Calculated properties

Zr2RuIn in P4/mmm by r2SCAN => lowest Γ-point phonon frequency excluding acoustic modes (imaginary reported as negative) 76.97 1/cm
dinickel orthosilicate spinel by PBEsol+U => frequency of the highest polar LO mode 920 1/cm
BaAuP in Cmcm by r2SCAN+rVV10 => formation energy -0.99 eV per atom
SrAmVO4 in I4mm by r2SCAN+U => density of states at the Fermi energy 0.59 per eV per atom
CaLa2Pt4Ge3 in P-4m2 by r2SCAN => bulk elastic modulus 105 GPa
Ti3Cu2Au2 in I4/mmm by r2SCAN => titanium 3d occupation number per atom 2.9, EF-referenced center of mass of the occupied Ti 3d partial DOS -1.65 eV, copper 3d occupation number per atom 9.7, EF-referenced center of mass of the occupied Cu 3d partial DOS -3.27 eV, gold 5d occupation number per atom 9.6, EF-referenced center of mass of the occupied Au 5d partial DOS -5.44 eV
silver chromium diselenide in R3m by r2SCAN => AFM–PM transition temperature TN 84 K, T_MFA 224 K, TCW 224 K, width of the magnon spectrum 62 meV [experiment: Curie-Weiss temperature 75 K (from the magnetic susceptibility, on a single crystal)]
2H-tantalum(IV) selenide in P6_3/mmc, scheme: MBD-FI, parts: layers by HSE06+MBD-FI => HSE06+MBD-FI exfoliation energy 22.3 meV/Å²
Ag2HgGeTeSe3 in Cm, holes by r2SCAN + spin-orbit coupling (remark: The undoped crystal's own electrons and holes change the coefficient by 10 μV/K or more up to 10¹⁹ per cm³ at 300 K, up to 10²⁰ at 600 K and up to 10²⁰ at 900 K, and the second set's often at heavier doping and lower temperature too. Those values, of which some even have their sign reversed, hang on the gap, and on giving electrons and holes the same relaxation time. r2SCAN usually makes a gap too narrow. HSE06 gives these bands a gap of 0.35 eV) => largest ratio of power factor to scattering time at 300 K with a thermopower of at least 100 μV/K in magnitude 11 ×10¹⁰ W/(m K² s)
Rb2MnSe2 in Ibam, 300 K by r2SCAN+rVV10 => a-axis κph within one 100 nm crystallite 0.74 W/(m K), lattice contribution to the thermal conductivity along b within one grain of size 100 nm 0.61 W/(m K), lattice thermal conductivity along the c axis within a single 100 nm grain 1.4 W/(m K)
CaLa3Y3Se8 in R-3m by r2SCAN+rVV10 => elastic shear modulus 38.3 GPa, E-modulus 96.8 GPa, Poisson's ratio ν 0.27, density ρ 5.51 g/cc, B 68.9 GPa, universal anisotropy index (5G_V/GR + KV/KR − 6) 1.7
YCoSn2 in P-1 by r2SCAN => average QTAIM atomic volume of Y 17.1 Å3, average QTAIM atomic volume of Co 17.2 Å3, average QTAIM atomic volume of Sn 27.0 Å3
Li4GdTcO6 in C2 by r2SCAN => hole effective mass along the a axis 4.7 m_0, hole effective mass along b 37 m_0, out-of-plane hole effective mass (⊥ ab) 43 m_0
Mn2SnS6 in C2/m by r2SCAN+rVV10 => Mn–S nearest-neighbor distance 2.32 Å, Sn–S nearest-neighbor distance 2.53 Å
lead zirconate titanate 50/50 in I4mm, holes by r2SCAN + spin-orbit coupling => maximum power factor divided by relaxation time at 300 K 7.0 ×10¹⁰ W/(m K² s), maximum power factor divided by relaxation time at 600 K 19 ×10¹⁰ W/(m K² s), maximum power factor divided by relaxation time at 900 K 35 ×10¹⁰ W/(m K² s)
FePt2Zn in P4/mmm, (001) in-plane biaxial strain of +2.4% by PBEsol => volume 14.0 Å³/atom
K2PbBr4 in C2/m by r2SCANh => calculated Eg^dir 3.987 eV
H-type lanthanum pyrosilicate by r2SCAN shifted to the HSE06 gap => n∞ 1.79, electronic part of the relative permittivity (εel) 3.21, 589 nm refractive index 1.81, Δn(λ → ∞) 0.030, Δn at 589 nm 0.031, νd 60 [experiment: La2Si2O7 (phase not stated): refractive index 1.752 (at 589 nm, least principal value)]
ordered Hf0.5Zr0.5Si in P4/mmm by r2SCAN => volume 19.4 Å³/atom
V3Mn2Al3 in Immm by r2SCAN => density of states at the Fermi energy 0.43 per eV per atom
Mn2Fe3Nb(PO4)6 in R3 by r2SCAN+U => second-order elastic constant C11 228 GPa, second-order elastic constant C12 103 GPa, second-order elastic constant C13 85.7 GPa, second-order elastic constant C33 196 GPa, second-order elastic constant C44 46.9 GPa, second-order elastic constant C14 -1.5 GPa
Ti3Bi in C2, neutral V_Ti (11-fold site), 32 atoms/cell by r2SCAN => mean radial shift ⟨Δr⟩ of the defect's first neighbours (negative if inward) -0.002 Å, maximum change in position of a host atom 0.381 Å
K2NaRuCl6 in C2/m by r2SCAN+rVV10 => Ru–Cl nearest-neighbor distance 2.37 Å, Na–Cl nearest-neighbor distance 2.67 Å, K–Cl nearest-neighbor distance 3.10 Å
Mg2Zn3S3Se2 in Cm by MACE-MPA-0 (machine-learned potential) => volume 22.8 Å³/atom
ZrNb2Sn in Cmcm by r2SCAN => tin 5p occupation number per atom 3.0, EF-referenced center of mass of the occupied Sn 5p partial DOS -2.80 eV
Sr3NiO4 in I4/mmm by r2SCAN+rVV10 => elastic shear modulus 49 GPa, E-modulus 127 GPa
BiCu2VO6 in P-1 by r2SCAN+U => net magnetic moment μ 0.00 μ_B/atom
Zr8Si in I4/mmm by PET-OMat-S (machine-learned potential) => formation energy -0.14 eV per atom
HfTiSi2As2 in P4mm by r2SCAN => calculated band-gap energy (incl. SOC) 0.00 eV
Cs2MgH4 in I4/mmm, holes by r2SCAN + spin-orbit coupling => Seebeck coefficient (1e+18 cm⁻³ doping, 900 K) 782 uV/K, Seebeck coefficient (1e+19 cm⁻³ doping, 900 K) 583 uV/K, Seebeck coefficient (1e+20 cm⁻³ doping, 900 K) 385 uV/K, Seebeck coefficient (1e+21 cm⁻³ doping, 900 K) 188 uV/K
BaZrV2O8 in C2/m by r2SCAN => ratio of bulk to shear moduli (K/G) 1.86, longitudinal speed of sound 4.69 km s⁻¹, sound velocity vT (shear mode) 2.62 km s⁻¹, average sound velocity 2.92 km s⁻¹, T_Debye 342 K, lower limit of lattice thermal conductivity 0.85 W/(m K)
L12 PdCu3 in Pm-3m, Ge_Cu, site fraction 1/24 by PBEsol => substitution energy -1.00 eV